First-principles data

We ran r2SCAN+U on CaCr4O8 (space group R-3m) and found that its calculated band-gap energy is 0.00 eV.
We ran DFT (r2SCAN) on orthorhombic La₂Pd₂In (space group Cmmm, No. 65) and found that its reflectance dip wavelength is 440 nm and its dip reflectivity R_dip is 41 %.
When trigonal Ba₂ZnAu (space group P3m1, No. 156) is calculated with rSCAN, the formation energy is -0.32 eV per atom.
We ran r2SCAN+rVV10 on rhombohedral Ca₄NH₅ (space group R3̄m, No. 166) and found that its bulk modulus B_0 is 49 GPa.
We ran DFT (r2SCAN) on GeSe2 (space group Fdd2) (-2.4% biaxial strain in the (100) plane) and found that its unit-cell parameter a is 12.62 angstrom, its b is 23.30 angstrom, its cell length c is 7.204 angstrom, its calculated density is 4.339 g cm⁻³, its mean nearest-neighbour (NN) spacing is 2.361 angstrom and its smallest first-neighbour distance of selenium is 2.351 angstrom. Measurements on unstrained GeSe2 (amorphous) find a density of 4.22 g/cm³.
When CmTc2O8 (space group Fm-3m) is calculated with hybrid DFT (HSE06), the calculated band-gap energy is 0.00 eV.
We ran DFT (r2SCAN) on monoclinic CaEu₂TaO₆ (space group P2₁/c, No. 14) and found that its electron occupation of the 5d subshell per europium atom is 1.0, its normalized first moment of the occupied Eu 5d projected density of states about E_F is -4.42 eV, its electron occupation of the 4f subshell per europium atom is 6.4, its normalized first moment of the occupied Eu 4f projected density of states about E_F is -0.70 eV, its electron occupation of the 5d subshell per tantalum atom is 2.3 and its normalized first moment of the occupied Ta 5d projected density of states about E_F is -5.48 eV.
We ran vdW-DF2 on orthorhombic Sc₂Te₃ (scandium sesquitelluride) (space group Fddd, No. 70) (+1.5% isotropic strain within the (100) plane) and found that its atomic volume is 33.5 Å^3/atom. Experimentally, unstrained Sc2Te3 (Fddd) has a volume of 29.41 Å³/atom (298 K, diffraction).
When the Re(0001)–ZrSiO₄(101) interface is calculated with r2SCAN+rVV10, the interface distance d_int is 2.31 angstrom.
When the W/Ga₂AsP(001) metal-semiconductor junction is calculated with DFT (r2SCAN), the specific interface energy γ_i is 1.95 J m-2.
We ran r2SCAN+U on monoclinic SrCo₂O₄ (space group P2₁/m, No. 11) (300 K) and found that its median speed of heat-carrying phonons along the highest-κ direction is 3.2 km/s and its median τ_ph (heat carriers, highest-κ direction) is 8.9 ps.
We ran hybrid DFT (HSE06) on K3F2Br (space group Immm) (+4.5% uniaxial strain along [100]) and found that its lowest Γ-point phonon frequency excluding acoustic modes (imaginary reported as negative) is 44.12 cm-1.